Simulation summary

Formula & Symmetry & measured & Theory & Remark & Result \\
\hline
NiPdCu2 & P4/mmm & - & r2SCAN with spin–orbit coupling & - & Cu orbital moment for magnetization along the c axis -0.001 μ_B; Ni orbital moment for magnetization along the a axis 0.059 μ_B; Cu orbital moment for magnetization along the a axis 0.003 μ_B \\
ZnHfN2 & P3m1 & - & r2SCAN shifted to the HSE06 gap & - & absorption threshold for vertical transitions at α = 1 μm⁻¹ 3.77 eV; calculated optical absorption onset relative to Eg 0.41 eV; absorption threshold for vertical transitions at α = 10 μm⁻¹ 4.25 eV; direct absorption coefficient at 589 nm 0.00 per μm; limiting efficiency of a 0.5-micrometre-thick solar cell based on the direct absorption spectrum 0.3 % \\
SrS2O6 & R3 & - & DFT-HSE06 & - & high-frequency dielectric constant 2.13; index of refraction 1.46; linear birefringence 0.012; sub-bandgap reflectance 0.035; electronic contribution to the polarizability 10.8 Å³ per formula unit \\
RbMnRuCl6 & P312 & - & r2SCAN+U+rVV10 & - & energy above hull (E_hull) 46 meV atom⁻¹; crystallographic density Dx 2.98 g/cm³ \\
Mn2Ga5 & P4/mbm & ordered moment 1.777 μB (for Mn, neutron diffraction), saturation moment per atom 0.3871 μB (magnetisation measurement) & DFT-r2SCAN & the magnetic order is undecided & maximum local magnetic moment 2.87 μ_B; μ_0M_s 0.58 T; unsigned degree of spin polarisation at EF 27 %; magnetic energy difference ΔE = E_other − EFM (lowest-energy other order) 1 meV per magnetic atom \\
CdTiTeO6 & P-31c & - & DFT-r2SCAN & - & conduction-band density-of-states effective mass 1.5 mₑ; effective DOS Nc (T = 300 K) 4.5e+19 cm⁻³; CB1–CB2 separation 0.00 eV; valence-band hole effective mass 2.1 mₑ; valence-band density-of-states effective mass 4.5 mₑ; Nv at room temperature 2.4e+20 cm⁻³ \\
MnVO3 & P-1 & - & r2SCAN+U & - & elastic stiffness constant C45 1.1 GPa; elastic stiffness constant C46 7.2 GPa; elastic stiffness constant C56 9.5 GPa \\
Cu(111) [Fm-3m] deposited on Mg2Si(111) [Fm-3m] & - & - & r2SCAN+rVV10 & - & minimum interfacial distance 2.55 Å; interface dipole 2.00 eV \\